DFT results

Sr4GeSiB4O14 (P1) | HSE06 hybrid DFT | theoretical lowest direct bandgap 6.51 eV
La2Pd3CuGa4 (No. 115) | DFT (PBEsol) | volume 19 Å³/atom
RbGaZrBr6 (No. 163) | r²SCAN+rVV10 | energy above the convex hull 70 meV per atom | crystal binding energy relative to isolated atoms 3.52 eV per atom | density 3.67 g cm⁻³
BaSc2Si3O10 (No. 11), neutral vacant Ba site, in the barium-rich limit | r2SCAN meta-GGA | formation energy without structural relaxation 11.89 eV | net magnetic moment change Δμ 2 μ_B
Li4ScSbO6 (C2) | r2SCAN meta-GGA | shortest Sb–O distance 1.99 angstrom | shortest Sc–O distance 2.09 angstrom | shortest Li–O distance 2.10 angstrom
La2Cr2Ge2N (No. 12) | r2SCAN meta-GGA | ω_p 1.61 eV | Fermi-surface rms average of v_F 2.81 ×10⁵ m/s | ρ_0 × λ 55.3 ×10⁻¹⁶ Ω m² | plasma frequency along the direction where it is lowest 0.79 eV | max. plasma freq. 2.51 eV | ρλ along the most favorable axis 23.1 ×10⁻¹⁶ Ω m²
LuNiAl (No. 189) | r2SCAN meta-GGA | Al 3p orbital occupancy per atom 2.3 | occupied Al 3p band centre relative to E_F -2.92 eV
AgCuSe4 (No. 13) | r2SCAN meta-GGA | Ag 4d orbital occupancy per atom 9.8 | occupied Ag 4d band centre relative to E_F -3.96 eV | Cu 3d orbital occupancy per atom 9.5 | occupied Cu 3d band centre relative to E_F -3.45 eV | Se 4p orbital occupancy per atom 4.3 | occupied Se 4p band centre relative to E_F -3.45 eV
Ca2ScPt7Si3 (No. 119) | r2SCAN meta-GGA | R at λ = 450 nm 52 % | R at λ = 550 nm 56 % | R at λ = 633 nm 57 % | R at λ = 650 nm 57 %
Ruddlesden–Popper Sr3Ti2O7, (110) plane strained biaxially by -4.5%, remaining dimensions unchanged | mBJ | theoretical band-gap energy 3.1 eV [experimental value: unstrained Sr3Ti2O7 (layered perovskite, I4/mmm): band gap 3.2 eV]
C24H26N6O4 (No. 2) | r²SCAN+rVV10 | shortest H–O distance 1.03 angstrom | shortest C–H distance 1.07 angstrom | shortest C–O distance 1.22 angstrom | shortest C–N distance 1.33 angstrom | d_NN(C–C) 1.37 angstrom
Ca6SnO8 (No. 225), N at the O position, at (0.22, 0, 0) on a 24e lattice site | r²SCAN with HSE06 band edges | (0/−1) thermodynamic transition level above the valence band edge 2.56 eV | (0/−1) thermodynamic transition level below the conduction band edge 2.34 eV
Sc6As3P2S (C2/m) | r2SCAN meta-GGA | R at λ = 450 nm 37 % | R at λ = 550 nm 40 % | R at λ = 633 nm 39 % | R at λ = 650 nm 38 %
Rb2MnZr2Se6 (No. 12) | r²SCAN+rVV10 | effective electron mass in the a direction 0.66 m_0 | electron m* (∥ b) 0.99 m_0 | electron effective mass perpendicular to the ab plane 3.1 m_0
Y3Cu (Cmcm) | r2SCAN meta-GGA | volume 28 Å³/atom
SbAlSe3 (No. 160) | DFT-LDA | softest optical mode frequency at q = 0 (negative if unstable) 58.40 cm⁻¹
MgNi5As2 (No. 71) | r2SCAN meta-GGA (remark: metallic, and in good metals electrons carry most of the heat) | bulk/shear modulus ratio 2.98 | speed of longitudinal sound waves 5.39 km/s | transverse sound velocity 2.60 km/s | average speed of sound 2.92 km/s | Debye characteristic temperature 368 K | κ_L,min 1.1 W/mK
Hf3ZrBi4 (No. 59) | r²SCAN+rVV10 | DOS at E_F 0.58 per eV per atom
Pd4InSe8 (No. 216) | r2SCAN meta-GGA | DOS at E_F 0.69 per eV per atom
Sr2Ni(PO4)2 (No. 14) | HSE06 hybrid DFT | theoretical lowest direct bandgap 5.55 eV
InAlO3 (No. 194) | r²SCAN+rVV10 | modulus of rigidity (G) 99 GPa | Young's modulus 257 GPa
ScMnPb (No. 194) | MACE-MPA-0 (machine-learned potential) | softest optical mode frequency at q = 0 (negative if unstable) 54.41 cm⁻¹
Hf4AlSiC2 (No. 187) | HISS+SOC | D(E) averaged from about 0.2 eV below to about 0.2 eV above E_F 0.304 states/eV per atom
Ru3Ir (No. 194) | vdW-DF3-opt1 | theoretical band-gap energy 0.0 eV
LaIrPO (No. 129) | r2SCAN meta-GGA | D(E_F) with spin-orbit interaction 0.28 per eV per atom | cohesion energy calculated with SO coupling 6.29 eV per atom
Cs3TiBr6 (C2/c) | r²SCAN+U+rVV10 | Bader volume averaged over Cs sites 38.3 Å³ | Bader volume averaged over Ti sites 10.5 Å³ | Bader volume averaged over Br sites 40.0 Å³
CuGaCr4S8 (No. 216) | r2SCAN meta-GGA | average vibrational frequency of the copper atoms 129 cm⁻¹ | average vibrational frequency of the gallium atoms 182 cm⁻¹ | average vibrational frequency of the chromium atoms 237 cm⁻¹ | average vibrational frequency of the sulfur atoms 282 cm⁻¹
PtCr2O8 (No. 12), T = 300 K | r²SCAN+rVV10 | lattice thermal conductivity (k_L) 3.7 W/mK | κ_lat without phonon-isotope scattering 3.7 W/mK | lattice thermal conductivity κ_L for 100 nm grains 2.9 W/mK | lattice contribution to the thermal diffusivity 1.6 mm²/s | constant-volume volumetric heat capacity ρc_v 2.31 MJ/(m³ K) | heat-capacity-weighted anharmonic linewidth-to-frequency ratio in percent 2.8
Y3InO6 (No. 148) | HSE06 hybrid DFT | theoretical lowest direct bandgap 5.37 eV | theoretical band gap with SOC 5.19 eV [experimental value: Y1.5In0.5O3 (alloy, Ia-3): band gap 4.7 eV (film, UV-vis transmission)]
Cu3Co3Te2O12 (No. 199) | HSE06 hybrid DFT | theoretical lowest direct bandgap 2.86 eV | theoretical band gap with SOC 2.59 eV
Ba3V2O8 (R-3m) | r2SCAN meta-GGA | static k value 19 [experimental value: static permittivity 13 (ceramic, at microwave frequency)]
Cs2Pb2I2Cl3Br (No. 38), under +5.4% shear between [100] and [001] | DFT (PBEsol) | elastic strain energy 1.305 meV per atom | shear stress 0.209 GPa